DFT results

According to r2SCAN+rVV10, (NH4)2S2O8 [P21/c] has an isochoric heat capacity (50 K) of 54 J/(mol K), an isochoric heat capacity (100 K) of 118 J/(mol K), an isochoric heat capacity (200 K) of 198 J/(mol K), an isochoric heat capacity (298 K) of 246 J/(mol K), an isochoric heat capacity (600 K) of 336 J/(mol K) and an isochoric heat capacity (1000 K) of 398 J/(mol K).
At the r²SCAN level, B2 CoGa (at 3 GPa) shows a mean linear thermal expansion coefficient at 300 K of 10.49 10⁻⁶/K, a mean Grüneisen parameter at 300 K of 1.988, a heat capacity at constant pressure at 300 K of 47.44 J/(mol K) and an entropy at 298.15 K of 55.62 J/(mol K).
According to r²SCAN, orthorhombic IrIn$_{4}$S [Imma, #74] has an energy above hull of 99 meV/atom, a cohesive energy of 3.59 eV/atom, a states at Fermi level of 0.29 per eV per atom, an unenhanced Sommerfeld coefficient of 4.14 mJ/(mol K²), a density of 8.17 g/cm³ and a formation energy with spin-orbit coupling of -0.312 eV/atom.
At the r²SCAN level, tetragonal Ca$_{6}$MgAl [I4/mmm, #139] shows an energy above hull of 36 meV/atom, a cohesive energy of 2.30 eV/atom, a states at Fermi level of 0.80 per eV per atom, an unenhanced Sommerfeld coefficient of 15.04 mJ/(mol K²) and a density of 1.71 g/cm³.
According to r²SCAN, cubic AuIn$_{5}$S$_{8}$ [F$\bar{4}$3m, #216] has a vibrational entropy (50 K) of 77 J/(mol K), a vibrational entropy (100 K) of 182 J/(mol K), a vibrational entropy (200 K) of 358 J/(mol K), a vibrational entropy (298 K) of 482 J/(mol K), a vibrational entropy (600 K) of 715 J/(mol K) and a vibrational entropy (1000 K) of 892 J/(mol K).
At the r²SCAN level, orthorhombic CaPd$_{6}$Ag$_{6}$ [Immm, #71] shows an energy above hull of 37 meV/atom, a cohesive energy of 3.57 eV/atom, a states at Fermi level of 0.35 per eV per atom, an unenhanced Sommerfeld coefficient of 10.5 mJ/(mol K²) and a density of 9.65 g/cm³.
According to r²SCAN, tetragonal SrIr$_{2}$Ge$_{2}$ [I4/mmm, #139] has a vibrational entropy (50 K) of 19.0 J/(mol K), a vibrational entropy (100 K) of 61.5 J/(mol K), a vibrational entropy (200 K) of 129.5 J/(mol K), a vibrational entropy (298 K) of 175.5 J/(mol K), a vibrational entropy (600 K) of 260.0 J/(mol K) and a vibrational entropy (1000 K) of 323.5 J/(mol K).
At the r2SCAN+rVV10 level, tetragonal Sr$_{4}$ZnGa [P4/mmm, #123] shows an energy above hull of 18 meV/atom, a cohesive energy of 2.30 eV/atom, a states at Fermi level of 0.61 per eV per atom, an unenhanced Sommerfeld coefficient of 8.58 mJ/(mol K²) and a density of 3.66 g/cm³.
At the r²SCAN level, orthorhombic BiCu$_{2}$O$_{2}$(PO$_{4}$) [Pnma, #62] shows an isochoric heat capacity (50 K) of 36 J/(mol K), an isochoric heat capacity (100 K) of 85 J/(mol K), an isochoric heat capacity (200 K) of 147 J/(mol K), an isochoric heat capacity (298 K) of 182 J/(mol K), an isochoric heat capacity (600 K) of 225 J/(mol K) and an isochoric heat capacity (1000 K) of 240 J/(mol K).
At the r²SCAN level, monoclinic Sr$_{2}$Ag$_{2}$Ge [C2/c, #15] shows an energy above hull of 75 meV/atom, a cohesive energy of 3.03 eV/atom, a states at Fermi level of 0.14 per eV per atom, an unenhanced Sommerfeld coefficient of 1.65 mJ/(mol K²) and a density of 5.97 g/cm³.
According to r²SCAN, monoclinic Ag$_{4}$AsSe$_{3}$ [Cc, #9] has an energy above hull of 90 meV/atom, a cohesive energy of 2.79 eV/atom, a states at Fermi level of 0.18 per eV per atom, an unenhanced Sommerfeld coefficient of 3.36 mJ/(mol K²) and a density of 6.54 g/cm³.
According to r²SCAN, PtZnAl4 [I41/amd] has an energy above hull of 0.0 meV/atom, a cohesive energy of 4.11 eV/atom, a states at Fermi level of 0.31 per eV per atom, an unenhanced Sommerfeld coefficient of 4.38 mJ/(mol K²), a density of 5.94 g/cm³ and a formation energy with spin-orbit coupling of -0.519 eV/atom.
As measured, Pd (Fm-3m) has a Sommerfeld coefficient of 9.3 mJ/(mol K²) (data above 1 K) and a density of 12.02 g/cm³ (at STP). As measured, Pd (fcc, Fm-3m) has a cohesive energy of 376 kJ/mol. According to r²SCAN, Pd [R-3m] has an energy above hull of 19 meV/atom, a cohesive energy of 4.08 eV/atom, a states at Fermi level of 1.28 per eV per atom, an unenhanced Sommerfeld coefficient of 3.01 mJ/(mol K²) and a density of 11.78 g/cm³.
When NbB2 (P6/mmm) is measured, the Sommerfeld coefficient is 2.22 mJ/(mol K²) (roughly, below 10 K, by relaxation calorimetry, on a polycrystal). At the PBEsol+DMFT level, rhombohedral NbB$_{2}$ (niobium diboride) [R$\bar{3}$m, #166] shows an electronic heat capacity coefficient γ of 4.056 mJ/(mol K²).
At the PBEsol+DMFT level, alpha-VIr [Cmmm] shows an electronic heat capacity coefficient γ of 4.780 mJ/(mol K²).
At the r²SCAN level, rhombohedral Hf$_{2}$WMn$_{3}$ [R$\bar{3}$m, #166] shows an energy above hull of 70 meV/atom, a cohesive energy of 5.18 eV/atom, a states at Fermi level of 0.43 per eV per atom, an unenhanced Sommerfeld coefficient of 6.06 mJ/(mol K²), a density of 12.58 g/cm³ and a formation energy with spin-orbit coupling of -0.118 eV/atom.
At the PBEsol+DMFT level, triclinic WCoPtNi [P$\bar{1}$, #2] shows an electronic heat capacity coefficient γ of 17.464 mJ/(mol K²).
At the r²SCAN level, tetragonal SrRhSn$_{5}$ [P4/mmm, #123] shows an energy above hull of 81 meV/atom, a cohesive energy of 3.72 eV/atom, a states at Fermi level of 0.28 per eV per atom, an unenhanced Sommerfeld coefficient of 4.55 mJ/(mol K²), a density of 7.39 g/cm³ and a formation energy with spin-orbit coupling of -0.349 eV/atom.
At the r²SCAN level, 6H-perovskite Ba$_{3}$EuRu$_{2}$O$_{9}$ shows an energy above hull of 0.0 meV/atom, a cohesive energy of 5.48 eV/atom, a states at Fermi level of 0.37 per eV per atom, an unenhanced Sommerfeld coefficient of 13.1 mJ/(mol K²) and a density of 6.71 g/cm³.
According to r²SCAN, Dy2AlGe2 [P4/mbm] has an energy above hull of 18 meV/atom, a states at Fermi level of 0.32 per eV per atom, an unenhanced Sommerfeld coefficient of 3.80 mJ/(mol K²) and a density of 7.93 g/cm³.
At the a learned potential, harmonic, on a structure that the potential relaxed and DFT didn't level, tetragonal AgHgBeInTe$_{4}$ [I$\bar{4}$, #82] shows a ratio of the lowest phonon gap's upper edge to its lower (1 if there is no gap) by a learned potential of 2.29, a zero-point energy by a learned potential of 26.6 meV per atom and a vibrational entropy at 298 K by a learned potential of 341.6 J/(mol K).
At the r2SCAN+rVV10 level, monoclinic Ba$_{5}$In$_{2}$Bi$_{5}$ [C2/m, #12] shows an energy above hull of 90 meV/atom, a cohesive energy of 3.31 eV/atom, a states at Fermi level of 0.31 per eV per atom, an unenhanced Sommerfeld coefficient of 8.9 mJ/(mol K²), a density of 6.95 g/cm³ and a formation energy with spin-orbit coupling of -0.882 eV/atom.
At the PBEsol+DMFT level, VPt3 [Fmmm] shows an electronic heat capacity coefficient γ of 16.348 mJ/(mol K²).
At the r²SCAN level, monoclinic Bi$_{3}$TiNbO$_{9}$ (bismuth titanium niobate) [P2$_{1}$, #4] shows an isochoric heat capacity (50 K) of 64 J/(mol K), an isochoric heat capacity (100 K) of 136 J/(mol K), an isochoric heat capacity (200 K) of 232 J/(mol K), an isochoric heat capacity (298 K) of 281 J/(mol K), an isochoric heat capacity (600 K) of 328 J/(mol K) and an isochoric heat capacity (1000 K) of 342 J/(mol K).
As measured, MnB (Pnma) has a Sommerfeld coefficient of 5.48 mJ/(mol K²). At the PBEsol+DMFT level, FeB-type manganese monoboride (MnB) [Pnma, #62] shows an electronic heat capacity coefficient γ of 19.440 mJ/(mol K²).
At the PBEsol+DMFT level, tetragonal Ti$_{2}$Pt$_{2}$In [P4/mbm, #127] shows an electronic heat capacity coefficient γ of 10.965 mJ/(mol K²).
According to PET-OMAD-S (machine-learned potential), tetragonal AgAlTe$_{2}$ (silver aluminium telluride) [P$\bar{4}$m2, #115] has a lowest optical phonon at the zone centre (negative if imaginary) of 43.61 cm⁻¹, a mean linear thermal expansion coefficient at 300 K of 6.599 10⁻⁶/K, a mean Grüneisen parameter at 300 K of 0.733, a heat capacity at constant pressure at 300 K of 95.08 J/(mol K) and an entropy at 298.15 K of 167.36 J/(mol K).
At the PBEsol+DMFT level, tetragonal TiAgZn$_{2}$ [P4/mmm, #123] shows an electronic heat capacity coefficient γ of 10.260 mJ/(mol K²).
According to r²SCAN, tetragonal Sr$_{2}$IrAgC [P4/mmm, #123] has an energy above hull of 13 meV/atom, a cohesive energy of 4.52 eV/atom, a states at Fermi level of 0.34 per eV per atom, an unenhanced Sommerfeld coefficient of 4.05 mJ/(mol K²), a density of 6.92 g/cm³ and a formation energy with spin-orbit coupling of -0.275 eV/atom.
At the PBEsol+DMFT level, Co2Al3Si [Pn-3m] shows an electronic heat capacity coefficient γ of 13.212 mJ/(mol K²).
According to PBEsol+DMFT, hexagonal Co$_{6}$TiSi$_{4}$ [P$\bar{6}$m2, #187] (at 8 GPa) has an electronic heat capacity coefficient γ of 21.92 mJ/(mol K²).
According to PBEsol+DMFT, orthorhombic Pd$_{2}$Pt$_{2}$Ni$_{3}$ [Cmmm, #65] has an electronic heat capacity coefficient γ of 65.842 mJ/(mol K²).